Calculated properties

In2Al4P3Sb3 [P3m1, no. 156]
functional: TM
volume per atom: 26 Å3/atom

In4ON3 [P-43m, no. 215]
functional: r²SCAN+rVV10
volume per atom: 16 Å3/atom

rutile MnF2 [P42/mnm]
functional: DFT (r2SCAN)
volume per atom: 13 Å3/atom
lab value: volume = 13.10 Å³/atom (diffraction)

Pd3Au [Imm2, no. 44]
functional: DFT (r2SCAN)
volume per atom: 16 Å3/atom